Calculated properties

| Compound | Space group | System | Method | Remark | Result | experiment |
|---|---|---|---|---|---|---|
| LaNi₂P₂ | I4/mmm, No. 139 | - | r2SCAN | - | constant-volume heat capacity at 50 K 33.0 J/(mol K); constant-volume heat capacity at 100 K 71.0 J/(mol K); constant-volume heat capacity at 200 K 104.0 J/(mol K); constant-volume heat capacity at 298 K 114.5 J/(mol K); constant-volume heat capacity at 600 K 122.0 J/(mol K); constant-volume heat capacity at 1000 K 123.5 J/(mol K) | - |
| TiFeRuSn | F4̄3m, No. 216 | - | r2SCAN | - | vibrational entropy S_vib at T = 50 K 5.6 J/(mol K); vibrational entropy S_vib at T = 100 K 28.0 J/(mol K); vibrational entropy S_vib at T = 200 K 76.4 J/(mol K); vibrational entropy S_vib at T = 298 K 111.6 J/(mol K); vibrational entropy S_vib at T = 600 K 178.4 J/(mol K); vibrational entropy S_vib at T = 1000 K 228.4 J/(mol K) | - |
| C11b TaNi₂ | - | - | r2SCAN | - | energy above the hull (EAH) 4 meV per atom; cohesive energy 6.07 eV per atom; DOS(EF) 0.39 per eV per atom; Sommerfeld constant without mass enhancement 2.76 mJ/(mol K²); theoretical density 12.8 g/cm3; formation energy with SOC -0.325 eV per atom | - |
| Nb7B4C4 | Immm | - | r2SCAN | - | vibrational entropy S_vib at T = 50 K 6 J/(mol K); vibrational entropy S_vib at T = 100 K 44 J/(mol K); vibrational entropy S_vib at T = 200 K 142 J/(mol K); vibrational entropy S_vib at T = 298 K 234 J/(mol K); vibrational entropy S_vib at T = 600 K 448 J/(mol K); vibrational entropy S_vib at T = 1000 K 628 J/(mol K) | - |
| W4Mo3 | I4/mmm | -1% uniaxial strain along [110] | PBEsol+DMFT | - | electronic specific-heat coefficient γ 9.583 mJ/(mol K²) | - |
| MnPdRh₂S₈ | P2/m, No. 10 | - | r2SCAN | - | energy above the hull (EAH) 137 meV per atom; cohesive energy 3.92 eV per atom; DOS(EF) 0.49 per eV per atom; Sommerfeld constant without mass enhancement 13.8 mJ/(mol K²); theoretical density 5.06 g/cm3 | - |
| La₂Rh₃As | R3̄m, No. 166 | - | r2SCAN | - | energy above the hull (EAH) 103 meV per atom; cohesive energy 5.41 eV per atom; DOS(EF) 0.65 per eV per atom; Sommerfeld constant without mass enhancement 9.12 mJ/(mol K²); theoretical density 9.70 g/cm3 | - |
| L12 TaCo₃ | Pm3̄m, No. 221 | - | r2SCAN | - | energy above the hull (EAH) 28 meV per atom; DOS(EF) 0.67 per eV per atom; Sommerfeld constant without mass enhancement 6.32 mJ/(mol K²); theoretical density 12.54 g/cm3; formation energy with SOC -0.082 eV per atom | density = 12.25 g/cm³ (α, Cu3Au type, X-ray density, metastable phase, X-ray diffraction) |
| Y₃ScGa₂ | Ibam, No. 72 | - | r2SCAN | - | energy above the hull (EAH) 64 meV per atom; cohesive energy 4.17 eV per atom; DOS(EF) 0.51 per eV per atom; Sommerfeld constant without mass enhancement 7.20 mJ/(mol K²); theoretical density 4.91 g/cm3 | - |
| La3Cr2N6 | I4/mmm | - | PBEsol+DMFT | - | electronic specific-heat coefficient γ 22.56 mJ/(mol K²) | - |
| B₃₁Fe₅₆Sc₁₃ glass | - | - | r2SCAN | a learned potential made the glass | S_vib at T = 300 K 2.71 k_B per atom; vibrational zero-point energy 56.1 meV per atom | - |
| C49 titanium disilicide (TiSi2) | Cmcm, No. 63 | - | PBEsol+DMFT | - | electronic specific-heat coefficient γ 1.800 mJ/(mol K²) | TiSi2 (Fddd): Sommerfeld coefficient = 3.36 mJ/(mol K²) (from 1.6 to 22 K, from the heat capacity, on a single crystal) |